crystal; space group; system; method; remark; result; measured
tetragonal Th2Ac2O6Te; P4/nmm; -; r2SCAN; -; "smallest vertical gap to the next band up among states near the conduction band edge 0.04 eV; minimum energy spacing between the highest and second-highest valence bands near the band edge 0.00 eV; abs(Ec↑ − Ec↓) 0.00 eV; splitting between the spin-up and spin-down valence band maxima 0.00 eV"; -
In2BP2As; I-4m2; neutral As-on-B antisite, 30-atom cell; LDA; doubtful; mean density of states in a window of roughly ±0.4 eV centred on EF 0.221 states/eV per atom; -
half-Heusler CuMgSb; F-43m; -; PBEsol; -; V/N 19.5 Å³ per atom; volume 19.55 Å³/atom (diffraction)
NaSr2RhO6; P21/c; -; PBEsol; -; "mass density 5.02 g/cm³; DOS(EF) 0.74 per eV per atom"; -
rhombohedral CaCS3; R-3c; -; MACE-MPA-0 (machine-learned potential); doubtful: it relaxed to a cell whose proportions differ from the given one's by over 8%; ΔEf -0.60 eV atom⁻¹; -
tetragonal GaYN2; P-4m2; P = 7.5 GPa; PBEsol; -; min. optical phonon freq. at Γ (imag. as negative) 161.5 cm^-1; -
rhombohedral ordered InTe0.5Se0.5; R3m; two-dimensional structure, 1L; PBE+D3(BJ); -; energy of cleavage 0.31 J/m²; -
rhombohedral SnHg3F6; R-3; -; an independent-particle absorption spectrum (r2SCAN, shifted to HSE06's gap); -; "optical anisotropy Δn (589 nm) 0.992; refractive index at 589 nm 2.20; calculated absorption onset relative to the band gap 0.37 eV"; -
trigonal Mg4YbBaP4; P-3m1; -; r2SCAN; -; calculated VBM–CBM gap 0.00 eV; -
AlCrVS4; Pmc21; transition: Néel; r2SCAN fit to orders; -; Curie-Weiss temperature from energy mapping -329 K; -
tetragonal InSc2YN4; I4/mmm; -; r2SCAN; -; calculated smallest direct gap 1.065 eV; -
AlNbC2; P-6m2; -; PET-OMAD-S (machine-learned potential); -; min. optical phonon freq. at Γ (imag. as negative) 201.8 cm^-1; -
trigonal Ge; P-3m1; -; r2SCAN; -; "mass density 5.25 g/cm³; energy relative to the most stable decomposition products 86 meV atom⁻¹; cohesion energy 3.79 eV atom⁻¹; DOS(EF) 0.21 per eV per atom"; "Ge (Fd-3m): cohesive energy 377 kJ/mol (heat of atomization); Ge (diamond cubic, Fd-3m): density 5.323 g/cm³ (293 K)"
orthorhombic Ni2SiO4; Cmmm; -; r2SCAN+U; -; "maximum local magnetic moment 1.66 μ_B; saturation magnetic polarisation Js 0.00 T; ferromagnetic stabilization energy relative to the lowest competing magnetic order -89 meV per magnetic atom"; Ni2SiO4 (Pnma): ordered moment 2.03 μB (for Ni, 2 K, neutron powder diffraction)
alpha-Zr; -; uniaxial strain ε = +1.2% along [11-20]; PBE; -; mean density of states in a window of roughly ±0.2 eV centred on EF 1.008 states/eV per atom; -
cubic RbBH4; F-43m; (001) surface, film 17.4 angstroms in thickness; PBE+D3; -; calculated VBM–CBM gap 5.65 eV; -
orthorhombic CoKO2; Pna21; -; r2SCAN; -; "mass density 3.57 g/cm³; energy relative to the most stable decomposition products 32 meV atom⁻¹; cohesion energy 4.26 eV atom⁻¹"; CoKO2 (tetragonal, P4/nmm): density 3.65 g/cm³ (powder, directly measured, not X-ray density)
LiLa3I4; P3m1; -; r2SCAN+rVV10; -; "mass density 6.20 g/cm³; cohesion energy 3.78 eV atom⁻¹"; -
defect chalcopyrite Ga2CdS4; I-4; ion: Mn2+; a hybrid's calculation of manganese's light (HSE06 ΔSCF on r2SCAN+U's structure, scaled to measurement); -; Eem(Mn²⁺) 2.04 eV; -
orthorhombic AuKO2; Cmcm; temperature: 300; Boltzmann equation in PET-MAD, on a structure that the potential relaxed and DFT didn't; -; "mean lattice thermal conductivity κL at 300 K (BTE, machine learning potential) 5.37 W/(m K); MLIP-BTE lattice thermal conductivity κL in the best-conducting direction at 300 K 12.51 W/(m K); lattice contribution to the thermal conductivity at 300 K, minimized over direction (Boltzmann equation, ML interatomic potential) 1.24 W/(m K); κL anisotropy (max/min) at 300 K from the phonon BTE with an ML potential 10.12; κL,avg (300 K, isotopically pure, BTE, MLIP) 5.40 W/(m K); MLIP-predicted mean relative line width of the phonon modes at 300 K from the Peierls-Boltzmann equation 3.0 %"; -
scheelite-type MoBaO4; I41/a; -; HSE06@PBE; -; calculated VBM–CBM gap 5.85 eV; optical gap 4.47 eV (scheelite, powder, ball-milled 30 min at 850 rpm, crystallite size 27 nm, UV-Vis absorption)
rhombohedral Al3Ni4Si; R3; -; PBE; -; V/N 12.1 Å³ per atom; -
vacancy-ordered double perovskite ZrTl2Cl6; Fm-3m; -; r2SCAN; -; ΔEf -1.77 eV atom⁻¹; -
Ti2NbCN2; I4/mmm; -; r2SCAN; -; bulk modulus 298 GPa; -
L21 InCu2Lu; -; -; PBEsol; -; V/N 16.8 Å³ per atom; volume 17.24 Å³/atom (diffraction)
hexagonal diamond Si; -; -; PBEsol; -; "lattice parameter along the a axis 3.824 Å; lattice parameter c 6.323 Å; mass density 2.330 g/cm³; average nearest-neighbor distance ⟨dNN⟩ 2.347 Å; shortest Si–X distance (X in the first shell) 2.347 Å; maximum distance from Si to its first-shell neighbors 2.365 Å"; "a = 3.8, c = 6.28 Å (Si(IV), hexagonal hP4, 293 K, metastable phase); Si (diamond type, Fd-3m): density 2.33 g/cm³"
tetragonal IrLiAs; P4/nmm; -; r2SCAN; -; ΔEf -0.55 eV atom⁻¹; -
cubic TaKO3; -; -; PET-OMAD-S (machine-learned potential); -; "GH 119.7 GPa; Hill Young's modulus EH 297.5 GPa; highest Γ-point phonon frequency of the simulation cell 901.8 cm^-1; VRH Poisson's ratio 0.243; longitudinal sound speed in the polycrystalline material 7.077 km s⁻¹; S-wave velocity of the polycrystalline material 4.126 km s⁻¹"; shear modulus 124 GPa, Young's modulus 316 GPa, Poisson's ratio 0.27
LiCo3Rh4; Im-3m; double counting: fixed, kelvin: 600; PBEsol+DMFT at 600 K with a fixed double counting; -; relative DMFT spectral weight of the magnetic ions at the poorer gap edge (taken as 0 for no gap or a gap set by a wide band) 0.0 %; -
triclinic SbAsTe3; P1; -; r2SCAN+rVV10; -; ΔEf -0.01 eV atom⁻¹; -
Na4TlI5; I4/m; -; HSE06; -; calculated smallest valence-to-conduction band separation at the same k-point 3.79 eV; -
tetragonal CuSnO2; P4mm; two-dimensional structure, 1L; optB86b-vdW+U; -; work function Φ 5.56 eV; -